formula; symmetry; system; theory; remark; result; measured
RbMgNpBr6; P-31c; -; r2SCAN+rVV10; -; "effective density of valence states at 300 K 1.2e+21 per cm³; distance to the next valence band of its spin 0.00 eV; distance to the valence top of the other spin 2.06 eV"; -
Ni3Zn2Sb; P-3m1; -; r²SCAN; -; volume 12.9 Å³ per atom; -
Rb2NaCoH6; Fm-3m; -; r²SCAN; -; "field gradient Vzz (Rb) 0.00 ×10²¹ V/m²; field gradient Vzz (Na) 0.00 ×10²¹ V/m²; field gradient Vzz (Co) 0.00 ×10²¹ V/m²; field gradient Vzz (H) 1.00 ×10²¹ V/m²; field gradient's asymmetry (H) 0.00; quadrupole coupling size (H) 0.069 MHz"; -
film of Pb(110) [Fm-3m] on CuBr(110) [F-43m]; -; -; r2SCAN+rVV10; -; "shortest distance across 2.69 Å; interface dipole -1.10 eV"; -
ilmenite-type MgMnO3; -; -; HSE; -; "largest atomic moment 2.60 μB; magnetisation 0.00 T; lead of parallel spins over the best other order -2 meV per magnetic atom"; ordered moment 2.527 μB (for Mn, 3 K, powder neutron diffraction)
Ho5Ni2Sb; I4/mcm; -; r²SCAN; -; "shear modulus 26 GPa; Young's modulus 69 GPa"; -
ScRuGe; P-62m; (10-10) facet, top layer Sc, then Ge; r²SCAN; -; work function 3.95 eV; -
PtIn6Ge2O9; Fm-3m; Ge self-interstitial (Ge_i); r2SCAN with HSE06 band edges; further charges may be stable; "zero phonon line (electron capture at charge +4) 1.43 eV; relaxation energy (electron capture at charge +4) 0.63 eV; mean phonon energy (electron capture at charge +4) 36 meV; classical barrier to nonradiative capture (electron capture at charge +4) 0.26 eV; emission peak if radiative (electron capture at charge +4) 0.80 eV; emission width at 300 K (electron capture at charge +4) 0.46 eV"; -
Ba4SrAg; P2_1/m; -; r²SCAN; -; "plasma frequency 1.20 eV; rms Fermi velocity 2.02 ×10⁵ m/s; resistivity times mean free path 76.9 ×10⁻¹⁶ Ω m²; lowest plasma frequency 1.13 eV; highest plasma frequency 1.28 eV; resistivity times mean free path along best axis 73.5 ×10⁻¹⁶ Ω m²"; -
La2NiZn; P21/m; -; r²SCAN; -; "absorption of a small sphere in water (400 to 700 nm) 20 μm²/μm³; absorption of a small sphere in water (700 to 1350 nm) 5.1 μm²/μm³"; -
film of Au(111) [Fm-3m] on ZrO2(100) [Pca2_1], lattice match 4; -; -; r2SCAN+rVV10; this method failed a lab check: work of separation; work of separation 0.679 J/m²; -
Y3Ge4(001) [Cmcm] on MgGeN2(010) [Pna2_1]; -; -; r2SCAN+rVV10 with HSE06 band edges; this method failed a lab check: a barrier's change between two metals on one substrate; "electron barrier 1.55 eV; hole barrier 2.61 eV"; -
Sr4RhGa; C2/c; -; r²SCAN; -; net magnetic moment 0.01 μB per atom; -
Cd3HgSb4As3P; R3m; -; rSCAN; doubtful: it includes the strain energy of another functional's geometry; energy of mixing from Cd3HgSb4As4 and Cd3HgSb4P4 in the R3m structure 3.949 meV/atom; -
Cs3Ag; P6_3/mcm; -; a search for other structures (r2SCAN, from learned potentials' guesses); -; height above the crystal of the lowest other structure that a search finds -42 meV per atom; -
Ca2ScRuO6; P2_1/c; -; r2SCAN+DMFT at 600 K; -; magnetic ions' share of the states at the poorer edge of the gap by DMFT, taken as 0 if there is no gap or a wide band sets it 54 %; -
Zn14AuHf13O42; P1; -; HSE; the magnetic order is undecided; net magnetic moment 0.01 μB per atom; -
RbAgGeF6; P312; -; r2SCAN shifted to the HSE06 gap; -; "onset of direct absorption at 1 per μm 7.59 eV; calculated onset above band gap 2.59 eV; onset of direct absorption at 10 per μm 8.40 eV; direct absorption at 589 nm 0.00 per μm; efficiency of an ideal solar cell 0.5 μm thick by direct absorption 0.0 %"; -
Ca2FeWO6; Fm-3m; -; r²SCAN; without LO-TO splitting; highest zone-center phonon frequency 849 cm⁻¹; -
In4GeSb2Se; I-42m; lattice fixed to that of In4GeSb2Te; PET-MAD-S 1.6+D3(BJ) (machine-learned potential); -; lowest optical phonon at the zone centre (negative if imaginary) 44.70 cm⁻¹; -
BaPtSi; P2_13; -; PBEsol + SOC; -; phonon energy below which half of the resistivity at 77 K lies 9.7 meV; -
MgIn2GeO6; R3; -; r²SCAN; -; "elastic constant (C11) 326 GPa; elastic constant (C12) 142 GPa; elastic constant (C13) 86.3 GPa; elastic constant (C33) 235 GPa; elastic constant (C44) 79.9 GPa; elastic constant (C14) 13.2 GPa"; -
CaCuIn4; Cmcm; -; r²SCAN; -; states at the Fermi level 0.28 per eV per atom; -
Cu3Pb; R-3m; -; r²SCAN; -; formation energy 0.15 eV per atom; -